Crystal & Space group & Case & measured & Functional & Remark & Calculated band gap [eV] \\
\hline
monoclinic Cd1 Cu2 S2 Se2 Si1 & C2 & - & - & r2SCAN & - & 1.07 \\
cubic Ag1 As1 S3 Sr1 & P2₁3 & - & - & HSE06 & - & 3.66 \\
trigonal F9 Pd1 Pt2 & P321 & - & - & vdW-DF-cx & doubtful: it relaxed to a cell whose proportions differ from the given one's by over 8% & 0.00 \\
trigonal Ca2 Ga2 S3 Se2 & P-3m1 & - & - & HSE06 & - & 1.84 \\
rhombohedral P1 Si1 & R-3m & at 1.5 GPa & P1 Si1 (Cmc21) at ambient pressure: band gap 1.71 eV & LDA & doubtful: the gap is so narrow that the bands may be crossed or inverted & 0.03 \\
hexagonal Mn2 Te3 (10-11) surface & P6₃/mcm & 8.1 Å slab & - & HLE17 & - & 0.00 \\
triclinic Ag23 Hg1 O32 P7 Pb1 & P1 & - & - & r²SCANh & - & 1.08 \\
rhombohedral Pt2 S6 V1 & R-3 & ferromagnetic & - & HISS & doubtful: the run may have ended in a false, metastable or unconverged electronic or spin state & 0.00 \\
tetragonal Cd2 Cl2 F4 In1 Tl1 & I4mm & at 1 GPa & - & RS-DDH+SOC & - & 3.38 \\
orthorhombic O2 Ti1 & Pna2₁ & -2% uniaxial deformation along [010] & unstrained O2 Ti1 (phase not stated): band gap 3.0 eV (298 K) & r2SCAN & - & 3.76 \\
monoclinic Ga2 In1 N4 Sc1 & C2/m & same cell size and shape as ScInAl₂N₄ & - & PBEsol & - & 1.69 \\
anatase HfO₂ & I4₁/amd & - & HfO2 (amorphous): band gap 5.7 eV (electron energy loss spectroscopy) & r2SCAN & - & 5.02 \\
trigonal Cr2 Cs1 O8 Y1 & P-3m1 & - & - & r2SCAN & - & 2.92 \\
MgCdSe2 & P-4m2 & - & - & SOGGA & - & 1.44 \\
tetragonal Au1 In1 Sn2 & P4/mmm & - & - & HSE06 & - & 0.00 \\
orthorhombic La2 Sb1 Se5 & Pbam & - & - & r²SCAN+rVV10 & - & 0.00 \\
hcp Sr & P63/mmc & - & Sr (Fm-3m): band gap 0 eV (a metal, no gap) & HSE06 & - & 0.00 \\
tetragonal Ag1 Pt1 Sc1 & I4mm & - & - & HSE06 & - & 0.00 \\
monoclinic Bi1 Pu1 Rb2 Te4 & P2/m & - & - & HSE06 & - & 1.69 \\
Ni2SbAs & P-6m2 & - & - & r²SCAN+rVV10 & - & 0.00 \\
fcc Cu & - & - & band gap 0 eV (a metal, no gap) & HSE06 & - & 0.00 \\
cubic Ga4 P3 Sb1 & P-43m & - & - & r²SCAN50 & - & 3.08 \\
rhombohedral S1 Te1 Zn2 & R3m & - & ZnS0.5Te0.5 (alloy): band gap 2.36 eV & revM06 & - & 2.71 \\
WMo2Te6 & P3m1 & - & - & HSE06 & - & 1.22 \\